Computed values

According to DFT (r2SCAN), Fe4Al3 in R-3m, #166 has a largest atomic moment of 2.63 μB, a magnetisation of 1.25 T, a size of the spin polarisation at Fermi level of 45 % and a lead of parallel spins over the best other order of 15 meV per magnetic atom.

At the r²SCAN+U level, Cs2SrVO4 in P21/m, #11 shows a largest atomic moment of 0.69 μB, a magnetisation of 0.00 T and a lead of parallel spins over the best other order of -1 meV per magnetic atom.

According to r²SCAN+U, CaCrP2O7 in P-1 has a largest atomic moment of 3.11 μB, a magnetisation of 0.00 T and a lead of parallel spins over the best other order of -9 meV per magnetic atom.

At the r²SCAN+U level, NiCoIr2O6 in Pmn21, #31 shows a largest atomic moment of 2.60 μB and a lead of parallel spins over the best other order of -78 meV per magnetic atom.

At the DFT (r2SCAN) level, MnMoO6 in Pc, #7 shows a largest atomic moment of 1.04 μB and a size of the spin polarisation at Fermi level of 0.00 %.

In the lab, FeO (Fm-3m) shows an ordered moment of 4.03 μB (for Fe, for the composition Fe₀.₉₉O, at 8 K, by neutron diffraction, on a powder). According to r²SCAN+U, FeO in I-4m2, #119 has a largest atomic moment of 3.30 μB, a magnetisation of 0.00 T and a lead of parallel spins over the best other order of -127 meV per magnetic atom.

At the DFT (r2SCAN) level, AuRuO2 in Cmc21, #36 shows a largest atomic moment of 0.89 μB, a magnetisation of 0.00 T and a size of the spin polarisation at Fermi level of 0.00 %.

At the r²SCAN+U level, Na4Cu3FeO8 in R-3m, #166 shows a largest atomic moment of 4.01 μB, a magnetisation of 0.00 T and a lead of parallel spins over the best other order of -2 meV per magnetic atom.

According to DFT (r2SCAN), Sc2TiMnRh2 in P-3m1, #164 has a largest atomic moment of 3.60 μB, a magnetisation of 0.32 T, a size of the spin polarisation at Fermi level of 30 % and a lead of parallel spins over the best other order of 106 meV per magnetic atom.

At the DFT (r2SCAN) level, Th4ZnGa3 in Imm2, #44 (remark: the magnetic order is undecided) shows a largest atomic moment of 0.20 μB and a magnetisation of 0.08 T.

According to DFT (r2SCAN), MnRhBe2 in Fm-3m has a largest atomic moment of 3.31 μB, a magnetisation of 0.92 T, a size of the spin polarisation at Fermi level of 48 % and a lead of parallel spins over the best other order of 49 meV per magnetic atom.

At the DFT-PBEsol level, Cr3Co2SiN in Fd-3m, #227 (remark: the magnetic order is undecided) shows a largest atomic moment of 0.73 μB, a magnetisation of 0.00 T, a size of the spin polarisation at Fermi level of 0.00 % and a lead of parallel spins over the best other order of -1 meV per magnetic atom.

According to DFT (r2SCAN), Mn6Si5 in Ibam has a largest atomic moment of 3.30 μB, a magnetisation of 1.29 T, a size of the spin polarisation at Fermi level of 18 % and a lead of parallel spins over the best other order of 15 meV per magnetic atom.